Ga4NP3 (P3m1) (+1% uniaxial strain along [1-100]) was studied in r²SCAN, where its strain energy equals 0.641 meV/atom and its uniaxial stress σ (positive in tension) equals 1.248 GPa. LaCuAl6 (P4/mmm) was studied in r²SCAN, where its R at λ = 450 nm equals 63 %, its R at λ = 550 nm equals 58 %, its R at λ = 633 nm equals 57 % and its R at λ = 650 nm equals 57 %. Within optPBE-vdW, KHF2 (R-3m) is found to have a lowest zone-centre optic mode frequency (negative when imaginary) of 133.3 cm-1. Within r²SCAN, GaInAg2S4 (I-42m) is found to have a net magnetic moment μ of 0.00 Bohr magnetons per atom. V3B2 (P4/mbm) was studied in r²SCAN (remark: metallic, and in good metals electrons carry most of the heat), where its carrier thermal conductivity at room temperature according to the Wiedemann–Franz law equals 75 W m-1 K-1, its Pugh's ratio B/G equals 1.26, its longitudinal elastic wave velocity (vl) equals 9.68 km/s, its S-wave velocity VS equals 6.01 km/s, its average sound velocity equals 6.63 km/s, its Debye temperature θD equals 923 K and its κph,min equals 2.6 W m-1 K-1. Experimentally, Ga2ZnTe4 (alloy, I-42m) has a bulk modulus of 39.8 GPa (295 K, diamond-anvil X-ray diffraction to 12.1 GPa). Within r²SCAN, defect chalcopyrite Ga2ZnTe4 (I-4) is found to have a bulk modulus K of 35 GPa. V3As2 (P4/m) ((110) biaxial strain, ε = -4.5%) was studied in PBEsol+DMFT, where its maximum long-time d-shell magnetic moment in the paramagnetic phase equals 1.096 Bohr magnetons, its maximum instantaneous local moment of a d shell equals 2.150 Bohr magnetons and its m*/m_band equals 1.579. Within r2SCAN+rVV10, Cr2Cs4S5 (P-1) is found to have a highest spin moment in any atom-centred sphere of 2.76 Bohr magnetons.